Simulation summary

| Crystal | Space group | System | expt. | Theory | Remark | Result |
|---|---|---|---|---|---|---|
| C8H16Au2N8Pt | P-1 | - | - | r2SCAN+rVV10 | - | single-crystal elastic constant C45 1.4 GPa; single-crystal elastic constant C46 2.7 GPa; single-crystal elastic constant C56 3.7 GPa |
| ZnP2 (zinc diphosphide) | #33 | (100) surface, t_film = 4.6 Å | bulk ZnP2 (P43212): band gap = 2.1 eV (single crystal, indirect gap) | PBEsol+D3(BJ) | - | calculated band gap 1.54 eV |
| tungsten cobalt phosphide (WCoP2) | #194 | - | - | DFT (r2SCAN) | - | average linear thermal expansion coefficient at 300 K 6.5 10⁻⁶/K; mean coefficient of linear thermal expansion from 300 to 1000 K 7.4 10⁻⁶/K; coefficient of thermal expansion at 300 K in the full quasiharmonic approximation 6.7 10⁻⁶/K; electronic contribution to the thermal expansion coefficient 0.1 10⁻⁶/K; mode-averaged Grüneisen parameter ⟨γ⟩ at T = 300 K 1.58; thermal pressure coefficient γV at 300 K 4.4 MPa/K |
| molybdenum germanide (Mo5Ge3) | #140 | - | - | DFT (r2SCAN) | - | percentage lattice strain Δa/a at 1% volume dilatation 0.31; percent change in lattice parameter c per 1% change in volume 0.38 |
| gadolinium scandium oxide (GdSc3O6) | #7 | - | - | DFT (r2SCAN) | - | cell volume per atom 12.2 Å3/atom |
| magnesium cadmium mercury selenide (MgCd2HgSe4) | #121 | biaxial ε∥ = -2.4%, (001) plane | - | hybrid DFT (HSE06) | - | cell volume per atom 27.9 Å3/atom |
| VPd8Pt2 intermetallic | #12 | - | - | DFT (r2SCAN) | - | net spin moment 0.02 μ_B/atom |
| Ca2MgAu3Zn4 intermetallic | #115 | - | - | DFT (r2SCAN) | - | mean Bader atomic volume of calcium 14.3 Å3; mean Bader atomic volume of magnesium 7.0 Å3; mean Bader atomic volume of gold 29.6 Å3; mean Bader atomic volume of zinc 18.8 Å3 |
| a-Si–La–O–N (30.8 at.% Si, 3.8 at.% La, 61.5 at.% O and 3.9 at.% N) | - | - | - | r2SCAN+rVV10 | a learned potential made the glass | mass per unit volume 2.865 g/cm^3; Young's modulus E 76.918 GPa; cation coordination number (mean) 4.248; mean nearest-neighbour bond distance 1.778 Å; formation energy -2.923 eV per atom |
| TlI3 (thallium triiodide) | #166 | - | - | r2SCAN+rVV10 | - | energy above the convex hull 112 meV/atom; energy of cohesion 1.95 eV per atom; crystal density 5.09 g/cm^3; formation energy E_f calculated with spin–orbit coupling (SOC) -0.231 eV per atom |
| HfZrTiNi2Pd2As4 | #6 | - | - | hybrid DFT (HSE06) | - | calculated band gap including spin-orbit coupling 0.00 eV |
| RbGeAt3 | #11 | - | - | r2SCAN+rVV10 | - | ΔHf -0.68 eV per atom |
| TaMo5 intermetallic | #10 | - | - | DFT (r2SCAN) | - | cell volume per atom 16.0 Å3/atom |
| ZrPd2Zn intermetallic | #139 | - | - | DFT-LDA | - | DOS near EF (about ±0.2 eV) 0.704 states/eV per atom; average Fermi velocity 1.782 10⁵ m/s |
| HoTe(100) on Y3Al5O12(100) | - | - | - | r2SCAN+rVV10 | - | shortest interatomic distance across the interface 2.07 Å; interface dipole 0.54 eV |
| YNbO4 | C2/m | - | YNbO4 (C2/c): density = 5.52 g/cm³ | DFT (r2SCAN) | - | energy above the convex hull 116 meV/atom; energy of cohesion 7.00 eV per atom; crystal density 4.45 g/cm^3 |
| strontium ruthenium oxide (SrRu3O12) | #161 | - | - | DFT (r2SCAN) | - | Ru quadrupolar coupling magnitude 110 MHz; highest Ru NQR frequency 31.8 MHz |
| GaSb(110) covered by MoSi2(101) | - | - | - | r2SCAN+rVV10 with HSE06 band edges | this method failed a lab check: a barrier's change between two metals on one substrate | electron barrier height 0.03 eV; hole barrier height 0.59 eV |
| SrYIn intermetallic | #62 | - | - | DFT (r2SCAN) | - | In-site Vzz -2.92 ×10²¹ V/m²; ηQ(In) 0.65; In quadrupolar coupling magnitude 54.6 MHz; highest In NQR frequency 8.78 MHz |
| TbOsGa3 intermetallic | #221 | - | - | DFT (r2SCAN) | - | interband ε2 at 0.5 eV 42; interband ε2 at 0.75 eV 24; interband ε2 at 1 eV 17; interband ε2 at 1.25 eV 16; interband ε2 at 1.5 eV 18; interband ε2 at 2 eV 22 |
| thiourea (CH4N2S) | Pnma | -1.2% uniaxial strain along [001] | CH4N2S (Pnma): a = 7.657, b = 8.588, c = 5.485 Å (diffraction, on the paper's own axes) | HSE06+D3 | - | lattice parameter a 7.500 Å; unit cell dimension b 8.512 Å; crystal density 1.462 g/cm^3; nearest-neighbor distance averaged over all atoms 1.139 Å; shortest bond length from S to its first coordination sphere 1.703 Å; distance from S to its farthest first-shell neighbor 1.703 Å |
| magnesium nickel rhodium boride (Mg2NiRh5B2) | #127 | (110) surface | - | DFT (r2SCAN) | - | specific surface energy 2.04 J/m² |
| ScMg2Au3 intermetallic | #164 | - | - | DFT (r2SCAN) | - | interband ε2 at 3 eV 8.0; interband ε2 at 5 eV 4.7 |
| Fm-3m LiBr(100) on Ibam SiS2(110) | - | - | - | r2SCAN+rVV10 with HSE06 band edges | - | valence band offset Ev(LiBr) − Ev(SiS2) 0.426 eV; conduction band offset Ec(LiBr) − Ec(SiS2) 2.68 eV |
| strontium cobalt oxide (Sr2Co2O5) | #6 | - | SrCoO2.5 (Ima2): ordered moment = 3.12 μB (for Co, give or take 0.13, the larger of two, on the octahedral site, at 10 K, by neutron diffraction, on a powder) | hybrid DFT (HSE06) | - | largest absolute integrated magnetization in any Co atomic sphere 3.03 Bohr magnetons; largest absolute integrated magnetization in any O atomic sphere 0.39 Bohr magnetons |
| LaY5In3 | P63/mcm | - | - | DFT (r2SCAN) | - | ωp 1.96 eV; √⟨v_F²⟩ 2.40 ×10⁵ m/s; figure of merit ρ0λ 34.2 ×10⁻¹⁶ Ω m²; minimum plasma energy ħω_p 1.67 eV; highest plasma frequency ωp in any direction 2.43 eV; resistivity × MFP along the best axis 22.6 ×10⁻¹⁶ Ω m² |
| molybdenum vanadium nitride (Mo2VN) | #194 | - | - | DFT (PBEsol) | - | crystal density 8.440 g/cm^3; nearest-neighbor distance averaged over all atoms 2.250 Å; lattice parameter a 2.947 Å; c 13.44 Å; mean bond length between the V site and its 12 nearest neighbours 2.847 Å |
| La2Au3Zn intermetallic | #69 | - | - | DFT (r2SCAN) | - | minimum Au–Zn interatomic distance 2.58 Å; minimum La–Au interatomic distance 3.25 Å |
| HoMnO3 (holmium manganite) | #62 | 300 K | - | r2SCAN+U | - | percentage ratio of third-order to harmonic forces under classical thermal sampling 15; % of heat-carrying phonon scattering from 4ph processes 8; coherence contribution to lattice thermal conductivity in percent 8 |
| bismuth tantalum oxide (Bi7Ta3O18) | #1 | - | - | GW (G0W0 from HSE06) | - | calculated band gap 4.22 eV |
| rubidium thallium vanadium chloride (Rb2TlVCl6) | #11 | - | - | r2SCAN+U+rVV10 | - | energy above the convex hull 32 meV/atom; crystal density 3.60 g/cm^3; formation energy E_f calculated with spin–orbit coupling (SOC) -1.732 eV per atom |
| SnS(100)/Ba2PCl(0001) | - | - | - | r2SCAN+rVV10 with HSE06 band edges | - | valence band offset Ev(SnS) − Ev(Ba2PCl) -0.481 eV; conduction band offset Ec(SnS) − Ec(Ba2PCl) -1.07 eV |